DFT results

HLE16 run on rhombohedral Bi1 Hf2 Na1 O6 (space group R3), P_{O} defect (2-fold site), 1 in 18 (remark: doubtful: differences from other cells or methods may come from unequal k-meshes, smearings or other settings) finished: highest spin moment of any atom = 0.477 μB
HSE06 run on monoclinic Cr2 N4 Nb1 Ti1 (space group P2/m), spins 120° spiral finished: highest spin moment of any atom = 2.573 μB
HSE06 run on rhombohedral La2 Mg1 Mn1 O6 (space group R-3) finished: highest spin moment of any atom = 2.702 μB
PBEsol+SOC run on NdTeCl, (001) film, about 8 Å thick, with S for the outermost Te finished: highest spin moment of any atom = 3.008 μB, largest absolute orbital contribution to an atom's magnetic moment = 1.904 μB
HSE06 run on Cr2 O6 Te1, (001)-oriented film, about 9 Å thick, with S for the outermost O finished: highest spin moment of any atom = 2.565 μB
PBEsol run on MnSe2O5 (space group C2/c), (001) surface, 7.6 Å film finished: highest spin moment of any atom = 4.216 μB
sX-LDA run on rhombohedral C2 Cd1 Ni1 O6 (space group R-3), +1% biaxial strain in the (0001) plane finished: highest spin moment of any atom = 1.842 μB
PBEsol+U run on orthorhombic K2 Mn1 S2 (space group Ibam) finished: highest spin moment of any atom = 4.492 μB; vs measured: ordered moment 2.279 μB (orthorhombic K2 Mn1 S2 type, single crystal, for Mn, 4 K, single-crystal neutron diffraction)
r2SCANh run on SrMnBi2 (space group I-4m2), at 6 GPa finished: highest spin moment of any atom = 4.335 μB; vs measured: SrMnBi2 (I4/mmm): ordered moment 3.75 μB (for Mn, at 10 K, by neutron diffraction, on a single crystal)
optB86b-vdW run on monoclinic nickel metaborate (space group C2/c) (remark: not the ground state) finished: highest spin moment of any atom = 1.594 μB
PBEsol+SOC run on triclinic Cu1 Mg2 O6 Te1 (space group P1) finished: highest spin moment of any atom = 0.594 μB, largest absolute orbital contribution to an atom's magnetic moment = 0.063 μB
AM05 run on rhombohedral F3 H6 O3 V1 (space group R3m) finished: highest spin moment of any atom = 1.503 μB
PBEsol run on monoclinic Bi1 Gd1 O2 S1 (space group Cm) finished: highest spin moment of any atom = 6.770 μB
HSE06 run on Ba2CuOsO6 (space group I4/m) (remark: doubtful: the run may have ended in a false, metastable or unconverged electronic or spin state) finished: highest spin moment of any atom = 1.374 μB
PBEsol run on tetragonal Mg1 Nd2 Ni2(100) slab (space group P4/mbm), 3.7 Å film (remark: doubtful: the result may have an error that comes from the set-up or the analysis) finished: highest spin moment of any atom = 3.305 μB
PBEsol run on tetragonal Cu1 Ge1 Mn2 (space group P4/mmm), spins parallel finished: highest spin moment of any atom = 2.502 μB, near-Fermi-level density of states (DOS, window half-width ≈ 0.4 eV) = 0.651 states/eV per atom, degree of spin polarisation around EF = -9.24 %